Simulation summary

Formula; Symmetry; System; Functional; Remark; Result; experiment
Nb4CN3; R-3m; -; r2SCAN meta-GGA; -; "shear modulus G 148 GPa; tensile modulus 379 GPa"; -
B2 NaH; -; -; r2SCAN meta-GGA; -; "1s orbital population per H atom (occupied states) 1.6; occupied H 1s band center relative to the valence band maximum -2.84 eV"; -
beta-WC; -; -; r2SCAN meta-GGA; -; average volume per atom 10.4 Å3/atom; WC (P-6m2): volume 10.38 Å³/atom (diffraction)
rhombohedral Li2NiSn3O8; R-3m; -; r2SCAN+U; -; maximum sphere-projected spin moment 1.70 μB; -
Pm-3m MgAg(100) on Fm-3m Au(100); -; -; r2SCAN+rVV10; -; "work of interfacial separation 2.60 J/m²; closest atomic contact across the interface 2.61 Å; ΔΦ (MgAg relative to Au) -1.73 eV"; -
hexagonal Y2Rh3Si; P63/mmc; (10-10) slab, 9.5 Å thick layer; SG4; -; density of states N(E) averaged over approximately E_F ± 0.2 eV 0.697 states/eV per atom; -
monoclinic HgZnSi2As3P; Pc; -; r2SCANh; -; average volume per atom 21.9 Å3/atom; -
rhombohedral HgTiO3; R-3; -; DFT (PBEsol); -; frequency of the highest optical mode at Γ in the computed cell 645.9 1/cm; -
rhombohedral InF3; R-3c; -; r2SCAN meta-GGA; -; "indium electric field gradient (V_zz) -1.48 ×10²¹ V/m²; η_Q(In) 0.00; magnitude of e²qQ/h at the In site 27.6 MHz; frequency of the uppermost In NQR line 4.60 MHz; fluorine electric field gradient (V_zz) 12.0 ×10²¹ V/m²; η_Q(F) 0.27"; -
La2AgGa3; P3m1; -; r2SCAN meta-GGA; -; "ε_2 at 3 eV excluding the intraband (Drude) term 10; ε_2 at 5 eV excluding the intraband (Drude) term 9.0"; -
rhombohedral GaSiTe; R-3m; -; r2SCAN + SOC; The undoped crystal's own electrons and holes change the coefficient by 10 μV/K or more up to 10¹⁸ per cm³ at 900 K, and the second set's often at heavier doping and lower temperature too. Those values hang on the gap, and on giving electrons and holes the same relaxation time. r2SCAN usually makes a gap too narrow. HSE06 gives these bands a gap of 1.08 eV; "electrical conductivity per relaxation time σ/τ of the undoped material at 600 K 0.0048 ×10¹⁸ per Ω m s; electrical conductivity per relaxation time σ/τ of the undoped material at 900 K 0.095 ×10¹⁸ per Ω m s"; -
CaAl2–Ga2AsSb(001) interface; -; -; r2SCAN with HSE06 band edges; this method failed its lab check; "n-type Schottky barrier height -0.06 eV; p-type Schottky barrier height 0.47 eV"; -
tetragonal Ti3Re2Pt; P4/mmm; (102) slab; r2SCAN meta-GGA; -; surface energy σ 2.84 J/m²; -
cubic Ra2MgMoO6; Fm-3m; -; r2SCAN meta-GGA; -; CBM effective mass 1.20 mₑ; -
InBr; Cmcm; -; r2SCAN meta-GGA; -; E_form -0.77 eV per atom; formation enthalpy -175.3 kJ/mol (298 K)
MnSn4Se5; I4; -; r2SCAN+rVV10; -; second-order elastic constant C16 -17.6 GPa; -